{"formula": "KGdMgSe3", "sg": "Cmcm, no. 63", "xc": "r2SCAN+rVV10", "magnetic moment per atom [μB/atom]": 0.0}
{"formula": "NbAu4", "sg": "R-3m, no. 166", "case": "(0001) slab, 11.9 Å thick", "xc": "r²SCAN", "mean distance to the closest neighbouring atom [Å]": 2.892, "geometric slab thickness excluding atomic radii [Å]": 9.565, "smallest interatomic separation [Å]": 2.876}
{"formula": "MgAu3", "sg": "Cmcm, no. 63", "xc": "r²SCAN", "incompressibility [GPa]": 127}
{"formula": "TiNbV", "sg": "P4/nmm, no. 129", "xc": "r²SCAN", "first-neighbor distance r(V–V) [Å]": 2.63, "first-neighbor distance r(Nb–Nb) [Å]": 2.78, "distance between the nearest titanium and vanadium atoms [Å]": 2.80}
{"formula": "beta-ytterbium borate", "xc": "r²SCAN", "E_form [eV/atom]": -3.1}
{"formula": "In0.5Ga0.5As/In0.5Al0.5As0.875P0.125 interface, pseudomorphic on InP(001)", "xc": "HSE06 with spin–orbit coupling", "conduction band offset E_c(second layer) − E_c(first layer) [eV]": 0.545, "valence band offset E_v(first layer) − E_v(second layer) [eV]": 0.309, "computed E_g(first layer) [eV]": 0.652, "computed E_g(second layer) [eV]": 1.51}
{"formula": "NaCl-type dysprosium phosphide", "xc": "r²SCAN", "unscreened free-electron (Drude) plasma energy [eV]": 2.02, "lowest plasmon excitation energy [eV]": 11.43, "solar absorptivity of the opaque material [%]": 63, "fraction of daylight transmitted by a 10-nm-thick film [%]": 42, "interband ε_2 averaged over 800–2500 nm": 7.8}
{"formula": "Zr5Ti", "sg": "Amm2, no. 38", "xc": "r²SCAN", "orbital-resolved DOS at E_F for Zr 4d (eV⁻¹ per Zr atom)": 0.67, "orbital-resolved DOS at E_F for Ti 3d (eV⁻¹ per Ti atom)": 0.92}
{"formula": "P4/mmm FeNi(100)/F-43m ScNiBi(110) interface", "xc": "r2SCAN+rVV10", "minimum atom–atom distance between film and substrate [Å]": 2.49, "interface dipole potential [eV]": 0.58}
{"formula": "Ba2IrO3", "sg": "Immm, no. 71", "xc": "r²SCAN", "real dielectric function ε_1(633 nm)": 4.5, "optical dielectric constant (imaginary part, 633 nm)": 1.4}
{"formula": "Y2InN", "sg": "R-3m, no. 166", "xc": "GGA-PBEsol", "lowest zone-center optical phonon frequency (negative if imaginary) [cm-1]": 83.02, "phonon-limited basal-plane resistivity at room temperature [μΩ-cm]": 26.66, "phonon contribution to the c-axis resistivity at room temperature [μΩ-cm]": 82.51, "electron-phonon interaction constant lambda": 0.448, "electron mean free path (EMFP) at room temperature [nm]": 4.555}
{"formula": "Cu2ZnSnTe3Se", "sg": "Cm, no. 8", "case": "holes in the valence band", "xc": "HSE06 with spin–orbit coupling", "peak thermoelectric power factor per relaxation time at room temperature [×10¹⁰ W/(m K² s)]": 4.8, "peak thermoelectric power factor per relaxation time at 600 K [×10¹⁰ W/(m K² s)]": 19, "peak thermoelectric power factor per relaxation time at 900 K [×10¹⁰ W/(m K² s)]": 40}
{"formula": "Sr6MgW4O18", "sg": "P1", "xc": "r2SCAN+U", "energy above hull (E_hull) [meV per atom]": 110, "calculated density [g cm⁻³]": 6.24}
{"formula": "K3TlCl6", "sg": "P21/c", "xc": "r2SCAN+rVV10", "E_form [eV/atom]": -1.8}
{"formula": "CdTe", "sg": "P6422", "case": "Te on Cd's site, in the growth that favours it most", "xc": "r2SCAN+rVV10 with HSE06 band edges", "charge-state +2 formation energy (E_F at the VB maximum) [eV]": 0.69, "charge-state 0 formation energy (E_F at the VB maximum) [eV]": 1.29, "charge-state -1 formation energy (E_F at the VB maximum) [eV]": 2.20, "charge-state -2 formation energy (E_F at the VB maximum) [eV]": 3.29}
{"formula": "Rb2NaTiCl6", "sg": "C2/m, no. 12", "xc": "HSE", "computed band gap [eV]": 2.8}
{"formula": "CuInGeSe4", "sg": "I-4, no. 82", "case": "selenium vacancy", "xc": "HSE", "(+2/0) CTL above the VBM [eV]": 0.13, "(+2/0) CTL below the CBM [eV]": 1.61, "(0/-1) CTL above the VBM [eV]": 1.54, "(0/-1) CTL below the CBM [eV]": 0.19, "(-1/-2) CTL above the VBM [eV]": 1.62, "(-1/-2) CTL below the CBM [eV]": 0.12}
{"formula": "Ga3AlN4", "sg": "I-42m", "case": "-4.5% uniaxial strain along [001]", "xc": "GFN1-xTB (tight binding)", "lowest zone-center optical phonon frequency (negative if imaginary) [cm-1]": 126.3}
{"formula": "Cu2MnGaTe4", "sg": "I-42m, no. 121", "case": "at a temperature of 300 K", "xc": "r2SCAN+rVV10", "third- to second-order force ratio F_3/F_2 in percent at classical thermal displacements": 23, "100 × τ_4ph⁻¹/τ_total⁻¹ for heat-carrying modes": 20, "coherences' conductivity κ_C as a percentage of total lattice thermal conductivity": 2}
{"formula": "CdZnGe2P4", "sg": "I-4", "xc": "r²SCAN", "ε_∞": 10.8, "ionic contribution to the dielectric constant": 2.01, "refractive index n": 3.29, "birefringence δ": 0.044, "normal-incidence reflectivity from ε_∞": 0.285, "optical polarizability [Å³ per formula unit]": 30.9}
{"formula": "RbBa2CeBr8", "sg": "P2/m, no. 10", "xc": "r2SCAN+U", "energy above hull (E_hull) [meV per atom]": 80, "calculated density [g cm⁻³]": 3.68}
{"formula": "Ti3Se3S2Te", "sg": "P1, no. 1", "xc": "r2SCAN+rVV10", "lowest zone-center optical phonon frequency (negative if imaginary) [cm-1]": 95.43}
{"formula": "AlB2-type YB2", "sg": "P6/mmm", "xc": "PET-OMat-S (machine-learned potential)", "V/N [Å³ per atom]": 12, "measured": "volume 11.98 Å³/atom (diffraction)"}
{"formula": "Sc9Al3N2", "sg": "P-3m1, no. 164", "case": "(10-10) slab, outermost layer a half layer of ScAl, subsurface 2 Sc", "xc": "r²SCAN", "vacuum work function [eV]": 3.5}
{"formula": "ZrNi2In5", "sg": "I4/mmm", "case": "(100) surface, 4.3 Å film", "xc": "HSE", "vacuum work function [eV]": 4.1}
{"formula": "Hg2In2ZrCl6", "sg": "C2/m, no. 12", "xc": "HSE", "computed band gap [eV]": 1.4}
{"formula": "amorphous zirconium lanthanum oxide (La/(Zr+La) = 0.3)", "xc": "r2SCAN+rVV10", "remark": "a learned potential made the glass; this method failed its lab check; its conductivities tend to be low", "100 K thermal conductivity by the Allen-Feldman (AF) method [W/(m·K)]": 0.450, "150 K thermal conductivity by the Allen-Feldman (AF) method [W/(m·K)]": 0.625, "200 K thermal conductivity by the Allen-Feldman (AF) method [W/(m·K)]": 0.747, "250 K thermal conductivity by the Allen-Feldman (AF) method [W/(m·K)]": 0.829, "400 K thermal conductivity by the Allen-Feldman (AF) method [W/(m·K)]": 0.953, "500 K thermal conductivity by the Allen-Feldman (AF) method [W/(m·K)]": 0.990}
{"formula": "beta-WB", "sg": "Cmcm", "case": "-1.6% uniaxial strain along [010]", "xc": "r²SCAN", "lattice parameter a [Å]": 3.179, "b lattice parameter [Å]": 8.314, "unit-cell edge length c [Å]": 3.114, "calculated density [g cm⁻³]": 15.71, "mean distance to the closest neighbouring atom [Å]": 2.099, "shortest W–neighbor distance in the first coordination shell [Å]": 2.328, "measured": "WB (oC8, Cmcm): a = 3.19 Å (on the paper's own axes); unstrained WB (β, Cmcm): density 16 g/cm³"}
{"formula": "Rb2Na3ReO6", "sg": "C2/m, no. 12", "case": "molybdenum substitutional on rhenium", "xc": "r2SCAN with HSE06 band edges", "remark": "further charges may be stable", "number of unpaired electrons (q = +1)": 0.00, "number of unpaired electrons (q = 0)": 1, "number of unpaired electrons (q = -1)": 0.00}
{"formula": "Pd3Au2Al", "sg": "C2/m, no. 12", "case": "neutral aluminum vacancy, periodic cell with 36 atoms", "xc": "HSE12s", "DOS near E_F (about ±0.4 eV) [states/eV per atom]": 0.212}
{"formula": "SmAuGe", "sg": "P6_3mc, no. 186", "xc": "r²SCAN", "distance between the nearest gold and germanium atoms [Å]": 2.60, "distance between the nearest samarium and germanium atoms [Å]": 3.05}
{"formula": "CdSnP2 (cadmium tin phosphide)", "sg": "P-4m2, no. 115", "case": "temperature: 300, grain: 20, mass of: Cd, mass: 65.4", "xc": "Boltzmann equation in PET-MAD, on a structure that the potential relaxed and DFT didn't, with Cd's mass set to 65.4", "mean LTC at room temperature and 20 nm grain size from BTE calculations with a machine-learned force field after changing the mass of one element [W/(m·K)]": 4.19}